Computed values

r2SCAN + spin-orbit coupling predicts that Ag2GeTeO6 (P-31c) has a spin splitting ΔE_VB of 0.00 meV, a valence-band spin-splitting strength α_v of 0.00 eV Å, a conduction-electron spin splitting of 0.00 meV and a spin-splitting coefficient α_CB of 0.00 eV Å.
r2SCAN+U+rVV10 predicts that VRbCl3 (P63/mmc) has a mean atomic volume of 25.2 A^3/atom. In the lab, VRbCl3 (P63/mmc) shows a volume of 25.77 Å³/atom (diffraction).
r2SCAN+D3(BJ) predicts that gallium substituting for platinum (Ga_{Pt}) (next to 3 Se and 3 Te) in Pt5Se6Te4 (P-3m1) (substituted fraction x = 1/20) has a density of states N(E) averaged over approximately E_F ± 0.4 eV of 0.285 states/eV per atom.
SevenNet-l3i5 (machine-learned potential) predicts that Zn4Cd3Se7 (R3m) has a lowest q = 0 optical phonon frequency ν_opt (minus sign if imaginary) of 20.47 cm-1.
r²SCAN gives Nb5Sr3O15 (P4/mbm) a mean atomic volume of 13.3 A^3/atom.
SG4 predicts that tantalum substituting for niobium (Ta_{Nb}) (site 1 of 2) in Nb3HfC4 (Cmmm) (substituted fraction x = 1/12) (remark: doubtful: it includes the strain energy of another functional's geometry) has an energy of substitution of -0.14 eV.
HSE predicts that AgGaTe2 (I-42d) has a mean atomic volume of 30.9 A^3/atom. In experiments on AgGaTe2 (I-42d), the volume is 29.51 Å³/atom (diffraction).
PBE0 gives orthorhombic Fe2CuS3 a formation enthalpy of -0.66 eV per atom.
r2SCAN with HSE06 band edges gives interstitial oxygen (O_{i}) in Sr2OCN2 (R-3m) (remark: further charges may be stable) a ZPL energy for hole capture by the -1 charge state of 2.46 eV.
r2SCAN+rVV10 predicts that Y3ZnC3 (Pmma) has a D(E_F) of 0.27 per eV per atom.
r²SCAN predicts that RhSi2 (Cmce) has a D(E_F) of 0.19 per eV per atom.
r²SCAN predicts that ZnRu2Y2 (Immm) has a bare plasma frequency ω_pl of 4.53 eV, an rms Fermi velocity ⟨v_F²⟩^(1/2) of 4.81 ×10⁵ m/s, an electrical resistivity times electron MFP of 12.4 ×10⁻¹⁶ Ω m², a lowest Drude plasma frequency of 3.48 eV, a highest plasma frequency ω_p in any direction of 5.55 eV and a resistivity × MFP along the best axis of 9.00 ×10⁻¹⁶ Ω m².
r²SCAN predicts that Ag2PdTi3 (P4/mmm) has a ⟨ρλ⟩ (orientational average) of 10.36 10⁻¹⁶ Ω m², a basal-plane ρλ of 9.573 10⁻¹⁶ Ω m² and a ρλ product along [001] of 12.41 10⁻¹⁶ Ω m².
r²SCAN predicts that Mg3SrSi2 (Pn-3m) has a maximum zone-centre phonon frequency ω_max of the modelled cell of 322.8 cm-1 and a mixing energy relative to Mg2Si and Sr2Si in the Fm-3m structure of 200.1 meV/atom.
HSE gives fluorine at an interstitial site (F_{i}) in c-In2O3 (remark: F_i(+1) can rearrange into a lower defect; F_i can rearrange into a lower defect) a trap level E_t − E_v (0/+) of 0.24 eV and a trap depth E_c − E_t (0/+) of 2.36 eV.
r2SCAN+U gives MoMnSr2O6 (I4/m) a K/G of 2.22, a longitudinal sound velocity v_L of 6.62 km/s, a v_t of 3.51 km/s, an average elastic wave velocity v_m of 3.92 km/s, a Debye temperature θ_D of 505 K and a minimum lattice thermal conductivity of 1.4 W m⁻¹ K⁻¹.